MoMn3Ga2C2 (P3m1) by r²SCAN (remark: the magnetic order is undecided) → largest atomic moment 2.39 μB, magnetisation 0.00 T, size of the spin polarisation at Fermi level 0.00 %, lead of parallel spins over the best other order -14 meV per magnetic atom
MgHg4S4Se (#44) by GGA-PBEsol (remark: without LO-TO splitting) → highest zone-center phonon frequency 344 cm⁻¹
Cu3AsS4 (#215) by HSE06+D3 → formation energy 0.01 eV per atom [measured: Cu3AsS4 (Pmn21): formation enthalpy = -172.2 kJ/mol (powder, 298 K, EMF)]
La3Co2Ga3 (#12) by r²SCAN → absorption of a small sphere in water (400 to 700 nm) 14 μm²/μm³, absorption of a small sphere in water (700 to 1350 nm) 5.0 μm²/μm³